First-principles data

LAK gives ScAuC (space group P63mc, no. 186) an electron effective mass of 0.33 m_e. PBE+D3(BJ) gives a 2D slab of Sb4As3Br3 (space group C2/m, no. 12) (N = 2 layers) a cleavage energy of 0.38 J/m2. DFT (r2SCAN) gives Cr3Ni (space group P4/mmm, no. 123) a G of 93 GPa and an E of 225 GPa. r2SCAN+rVV10 predicts that Si16Sb8As30Te9 (space group P-3, no. 147) has a heat of formation of -0.07 eV/atom. PBEsol+DMFT at 600 K gives La2V2O3S2 (space group I4/mmm, no. 139) (double counting: following, kelvin: 600) a magnetic-ion contribution to the states at the poorer edge of that gap of 79 %. PBEsol+D3(BJ) gives a 2D slab of BeCl2 (space group P-3m1, no. 164) (N = 2 layers) a cleavage energy of 0.31 J/m2. As measured, Al (Fm-3m) has a C11 of 107 GPa (cubic, single crystal, 298 K), a C12 of 62 GPa (fcc), a C44 of 28 GPa (fcc) and a plasma energy of 14.98 eV. DFT (r2SCAN) predicts that face-centered cubic Al has an average DOS within approximately ±0.2 eV of the Fermi level of 0.367 states/eV per atom, a mean magnitude of the group velocity on the Fermi surface of 14.91 10⁵ m/s, an elastic stiffness c11 of 139.7 GPa, an elastic stiffness c12 of 69.03 GPa, an elastic stiffness c44 of 44.31 GPa and an isotropically averaged Drude plasma energy of 12.40 eV. DFT (PBE) predicts that Ba2Ca3Sb3 (space group P63/mcm, no. 193) has a D_calc of 4.23 g/cm³, a cohesive energy of 3.14 eV/atom and a D(EF) of 0.35 per eV per atom. at 0 K, r2SCAN predicts that Li7NbO4F4 (space group Fmm2) has a maximum rij^S of 32.75 pm/V, a n³r^S in the optimum orientation of 186.5 pm/V and a maximum clamped EO figure of merit n³r/εr (εr in the field direction) of 6.36 pm/V. r2SCAN+rVV10 gives Rb2MgGeCl6 (space group R-3, no. 148) a heat of formation of -1.90 eV/atom. r2SCAN+rVV10 gives Ba2BiBr (space group R-3m, no. 166) (gap: own, wavelength: 2000, thickness: 500) an optical birefringence at 2000 nm of 0.052. As measured, Li2AuGa (F-43m) has a volume of 14.81 Å³/atom (diffraction). DFT (PBE) predicts that Li2AuGa (space group F-43m, no. 216) has an atomic volume of 15.2 A^3/atom. the Bethe-Salpeter equation (on r2SCAN's bands) predicts that brannerite-type MgV2O6 has a BSE-calculated electron–hole binding energy of the lowest-lying spin-singlet exciton of 0.943 eV, a total oscillator strength per unit volume of the lowest-energy bright exciton of 0.29 per nm³, a lowest bright exciton oscillator strength for optimally polarised light of 0.9 per nm³ and a ΔEST of 400.8 meV. the Bethe-Salpeter equation (on r2SCAN's bands) predicts that Li2Ca(SO4)2 (space group C2/c, no. 15) (gap: G0W0) has a BSE-calculated electron–hole binding energy of the lowest-lying spin-singlet exciton of 1.290 eV, an energy of the first bright exciton relative to the lowest singlet exciton of 606 meV, an energy spacing from the lowest singlet exciton (S1) to the first nondark one of 213 meV and a ΔEST of 243.9 meV. r2SCAN+U predicts that Rb2Cr3O6 (space group P-31m, no. 162) has a heat of formation of -2.10 eV/atom. revPBE predicts that HfTiN2 (space group P4/mmm, no. 123) (superlattice with a 1 + 1 repeat) has a calculated bandgap of 0.00 eV.